DFT results

When La3BiO7 (Cmcm) is calculated with DFT-r2SCAN, the ΔHf is -2.92 eV per atom.

When PbCl₃ (#59) is calculated with DFT-HSE06, the calculated band gap in the presence of spin-orbit coupling is 0.00 eV.

We ran DFT-r2SCAN on PuMg2H7 (P41212) and found that its valence-band effective DOS at 300 K is 6.1e+20 cm⁻³, its ΔE to next VB (same spin) is 0.00 eV and its energy spacing ΔE between the α- and β-spin valence-band tops is 2.17 eV.

When RbSnF₃ (#59) is calculated with r²SCAN+rVV10 shifted to the HSE06 gap, the refractive index n (λ → ∞) is 1.64, the optical permittivity ε_opt is 2.69, the refractive index at 589 nm is 1.68, the Δn (long-wavelength limit) is 0.088, the birefringence (λ = 589 nm) is 0.117 and the Abbe coefficient is 22.

We ran DFT-r2SCAN on CaAg2ZrF8 (I-4) and found that its αe is 5.56 and its average longitudinal optical (LO) phonon energy is 32 meV.

We ran r²SCAN+rVV10 on Ba3AuN (P21/m) and found that its calculated band gap in the presence of spin-orbit coupling is 0.00 eV.

We ran r²SCAN+rVV10 on TlMg2SbO6 (R-3) and found that its magnetic moment per atom is 0.00 μB per atom.

When a sheet of InAlCl6 (C2) (1 layer) is calculated with r²SCAN+rVV10, the cleavage energy Ecl is 0.18 J/m^2.

We ran r²SCAN+D3(BJ) on a neutral lanthanum vacancy (site 2 of 3) in La₃Y₂LuO₉ (#156) (30 atoms per supercell, pure elements as reference) and found that its defect formation energy is 12.34 eV.

We ran DFT-r2SCAN on AgZn₂In₂ (#127) and found that its colour parameter L* is 94, its a* coordinate in CIELAB color space is 1, its CIELAB yellow-blue coordinate b* is -1 and its CIELAB chroma is 1.

We ran GFN1-xTB (tight binding) on InGa₃N₄ (#38) (biaxially strained by +2% in the (001) plane) and found that its mean atomic volume is 14.1 Å³/atom.

When the (010) face of Ca₂Al₃Si₄ (#36) (terminated by Al over 2 Si) is calculated with DFT-r2SCAN, the surface energy is 0.81 J/m^2.

We ran PBEsol+DMFT on Cu₂Co₂TeO₆ (#12) and found that its largest long-lived d-shell local moment in the paramagnetic state is 2.875 Bohr magnetons and its maximum instantaneous local moment of a d shell is 2.900 Bohr magnetons.

When BaBOF3 (P21/c) is calculated with DFT-r2SCAN, the αe is 4.16, the electron polaron binding energy Ep is 193 meV, the electron polaron mass is 1.5 m_e and the average longitudinal optical (LO) phonon energy is 44 meV.

When Li₂AlCoO₄ (#10) is calculated with N12 (remark: without LO-TO splitting), the ω_max(Γ) is 651 cm⁻¹.

In experiments on CdS (F-43m) at ambient pressure, the volume is 24.81 Å³/atom (diffraction). We ran Stillinger-Weber (force field) on CdS (cadmium sulfide) (#160) (at 6 GPa) and found that its mean atomic volume is 22.8 Å³/atom.

We ran DFT-r2SCAN on CaLaMgTaO₆ (#7) and found that its mass density is 6.48 g/cm^3, its formation energy ΔEcp relative to the most competing phases is -22 meV/atom and its E_coh is 6.66 eV per atom.

We ran r²SCAN with spin–orbit coupling on conduction-band electrons in SnW₂O₈ (#13) and found that its maximum power factor divided by relaxation time at 300 K is 4.7 ×10¹⁰ W/(m K² s), its maximum power factor divided by relaxation time at 600 K is 13 ×10¹⁰ W/(m K² s) and its maximum power factor divided by relaxation time at 900 K is 19 ×10¹⁰ W/(m K² s).

When Co2Pt2NiAl (P4mm) is calculated with OFR2, the magnetic moment per atom is 0.53 μB per atom.

We ran DFT-r2SCAN on Gd₇O₁₂ (#148) (evaluated at temperature T = 600 K) (remark: metallic, and in good metals electrons carry most of the heat; the lattice part leaves out scattering by electrons, so may be too high) and found that its phononic part of the thermal conductivity for heat flow along the crystallographic a axis is 1.8 W/(m K), its LTC along the b-axis is 1.8 W/(m K) and its lattice part of the thermal conductivity along c is 1.9 W/(m K).

When Ba2BeO3 (Cmce) is calculated with DFT-r2SCAN, the mh* along a is 0.80 m_e, the hole effective mass along [001] is 6.7 m_e and the b-axis hole effective mass is 11 m_e.

We ran DFT-r2SCAN on SrAu2Ga2Sn (P-3m1) and found that its calculated band gap Eg is 0.00 eV.

We ran DFT-r2SCAN on LiCuZn₆ (#25) and found that its product of resistivity and electron mean free path along the least favourable axis is 10.7 ×10⁻¹⁶ Ω m².

We ran DFT-r2SCAN on Pd₁₄InGa (#123) and found that its mean atomic volume is 15.1 Å³/atom.

When monoclinic manganese metagermanate (evaluated at temperature T = 300 K) is calculated with r²SCAN+U, the κph is 5.5 W/(m K), the lattice thermal conductivity without isotope scattering is 5.5 W/(m K), the lattice thermal conductivity at a crystallite size of 100 nm is 3.8 W/(m K), the lattice thermal diffusivity (D_lat) is 2.1 mm²/s, the CV per unit volume is 2.63 MJ/(m³ K) and the heat-capacity-weighted anharmonic phonon linewidth as a percentage of frequency is 2.0.

When GeVO₄ (#65) is calculated with r²SCAN+U, the rms atomic displacement of germanium per Cartesian direction at 0 K is 0.033 Å, the rms atomic displacement of vanadium per Cartesian direction at 0 K is 0.036 Å and the rms atomic displacement of oxygen per Cartesian direction at 0 K is 0.050 Å.

We ran r²SCAN+rVV10 on Ba3Te2F2 (C2/m) and found that its 2p-projected electron count per F site in the occupied bands is 5.7 and its F 2p-band center vs. VBM (occupied states) is -5.17 eV.

We ran DFT-r2SCAN on La₃NiAlO₇ (#173) and found that its modulus of elasticity in shear is 55 GPa and its Young's modulus E is 143 GPa.

When Ca₄Ni₄Ga (#12) is calculated with DFT-r2SCAN, the ΔHf is -0.22 eV per atom.

We ran DFT-HSE06 on Sr2TaNbN2O4 (I4) and found that its ΔHf is -2.46 eV per atom.

When the (010) surface of Ac2MgTiS6 (P21/c) is calculated with r²SCAN+rVV10, the surface IP is 6.34 eV.

When cubic perovskite potassium tantalate is calculated with DFT-r2SCAN, the 3p-projected electron count per K site in the occupied bands is 6.0, the K 3p-band center vs. VBM (occupied states) is -11.13 eV, the 5d-projected electron count per Ta site in the occupied bands is 2.3, the Ta 5d-band center vs. VBM (occupied states) is -3.66 eV, the 2p-projected electron count per O site in the occupied bands is 5.0 and the O 2p-band center vs. VBM (occupied states) is -2.28 eV.